Calculated properties

Co3Ge2 (Cmcm, no. 63) | r2SCAN meta-GGA | energy above hull 142 meV/atom | cohesive energy 4.33 eV/atom | states at Fermi level 0.48 per eV per atom | unenhanced Sommerfeld coefficient 5.65 mJ/(mol K²) | density 8.56 g/cm³
CrVO4-type indium orthophosphate (InPO4) | r2SCAN meta-GGA | lowest optical phonon at the zone centre (negative if imaginary) 92.97 cm⁻¹ | mean linear thermal expansion coefficient at 300 K 5.397 10⁻⁶/K | mean Grüneisen parameter at 300 K 0.681 | heat capacity at constant pressure at 300 K 99.24 J/(mol K) | entropy at 298.15 K 98.70 J/(mol K)
Ba3LaB3O9 (R-3, no. 148) | r²SCAN, harmonic | ratio of the lowest phonon gap's upper edge to its lower (1 if there is no gap) by r2SCAN 1.03 | zero-point energy by r2SCAN 80.5 meV per atom | vibrational entropy at 298 K by r2SCAN 370 J/(mol K)
Mg2Yb (P63/mmc, no. 194) | r2SCAN meta-GGA | energy above hull 0.0 meV/atom | cohesive energy 1.94 eV/atom | states at Fermi level 0.93 per eV per atom | unenhanced Sommerfeld coefficient 6.57 mJ/(mol K²) | density 4.57 g/cm³ | formation energy with spin-orbit coupling -0.126 eV/atom; vs experiment: formation enthalpy -40.49 kJ/mol (high-temperature drop calorimetry)
xenotime-type lutetium(III) phosphate (LuPO4) | r2SCAN meta-GGA | mean linear thermal expansion coefficient at 300 K 4.490 10⁻⁶/K | thermal expansion coefficient across the c axis at 300 K 4.222 10⁻⁶/K | thermal expansion coefficient along the c axis at 300 K 5.028 10⁻⁶/K | mean Grüneisen parameter at 300 K 0.906 | heat capacity at constant pressure at 300 K 99.12 J/(mol K) | entropy at 298.15 K 96.00 J/(mol K); vs experiment: linear thermal expansion coefficient 6.44 10⁻⁶/K (zircon, 298 to 1273 K, average over axes, high-temperature XRD), linear thermal expansion coefficient 6 10⁻⁶/K (in the basal plane, 298 to 1273 K, high-temperature powder XRD), linear thermal expansion coefficient 7.25 10⁻⁶/K (zircon, along c, 298 to 1273 K, high-temperature XRD), heat capacity 99.72 J/(mol K) (298.15 K, fit to adiabatic and drop calorimetry), standard entropy 99.72 J/(mol K) (298.15 K, adiabatic calorimetry)
Zn3Cr4Ta2C3 (C2/c, no. 15) | r2SCAN meta-GGA | energy above hull 68 meV/atom | cohesive energy 4.97 eV/atom | states at Fermi level 0.24 per eV per atom | unenhanced Sommerfeld coefficient 6.7 mJ/(mol K²) | density 9.35 g/cm³ | formation energy with spin-orbit coupling -0.205 eV/atom
Ga2Au3Cu2 (C2/m, no. 12) | r2SCAN meta-GGA | energy above hull 63 meV/atom | cohesive energy 3.47 eV/atom | states at Fermi level 0.28 per eV per atom | unenhanced Sommerfeld coefficient 4.62 mJ/(mol K²) | density 13.13 g/cm³ | formation energy with spin-orbit coupling -0.087 eV/atom
InPd3Mg2La3 (Amm2, no. 38) | r2SCAN meta-GGA | energy above hull 1 meV/atom | cohesive energy 4.06 eV/atom | states at Fermi level 0.67 per eV per atom | unenhanced Sommerfeld coefficient 14.13 mJ/(mol K²) | density 6.87 g/cm³
Ba2InO3Br (P4/nmm) | r2SCAN meta-GGA | isochoric heat capacity (50 K) 55.3 J/(mol K) | isochoric heat capacity (100 K) 102.9 J/(mol K) | isochoric heat capacity (200 K) 142.1 J/(mol K) | isochoric heat capacity (298 K) 156.8 J/(mol K) | isochoric heat capacity (600 K) 169.4 J/(mol K) | isochoric heat capacity (1000 K) 172.9 J/(mol K)
LaCo3P2 (Pmmn) | r2SCAN meta-GGA | energy above hull 73 meV/atom | cohesive energy 4.92 eV/atom | states at Fermi level 0.54 per eV per atom | unenhanced Sommerfeld coefficient 7.62 mJ/(mol K²) | density 7.44 g/cm³
Rh12BaP6 (R-3m, no. 166) | r2SCAN meta-GGA | energy above hull 77 meV/atom | cohesive energy 5.38 eV/atom | states at Fermi level 0.54 per eV per atom | unenhanced Sommerfeld coefficient 23.9 mJ/(mol K²) | density 8.82 g/cm³
Ni6Sc2P5 (I4/mmm, no. 139) | r2SCAN meta-GGA | energy above hull 15 meV/atom | cohesive energy 4.97 eV/atom | states at Fermi level 0.44 per eV per atom | unenhanced Sommerfeld coefficient 13.7 mJ/(mol K²) | density 6.03 g/cm³
Pt2CrSi3 (Pmc21, no. 26) | r2SCAN meta-GGA | energy above hull 25 meV/atom | cohesive energy 5.32 eV/atom | states at Fermi level 0.12 per eV per atom | unenhanced Sommerfeld coefficient 1.68 mJ/(mol K²) | density 10.48 g/cm³ | formation energy with spin-orbit coupling -0.498 eV/atom
RbAmS2 (R-3m) | r²SCAN+rVV10 | energy above hull 0.0 meV/atom | cohesive energy 4.28 eV/atom | states at Fermi level 0.58 per eV per atom | unenhanced Sommerfeld coefficient 5.44 mJ/(mol K²) | density 5.77 g/cm³ | formation energy with spin-orbit coupling -1.918 eV/atom
Ga2Mn2Si (P-3m1, no. 164) | PBEsol+DMFT | electronic heat capacity coefficient γ 81.85 mJ/(mol K²)
Cu2AcYGe2 (P-3m1, no. 164) | r2SCAN meta-GGA | energy above hull 0.0 meV/atom | cohesive energy 4.59 eV/atom | states at Fermi level 0.24 per eV per atom | unenhanced Sommerfeld coefficient 3.42 mJ/(mol K²) | density 7.62 g/cm³ | formation energy with spin-orbit coupling -0.724 eV/atom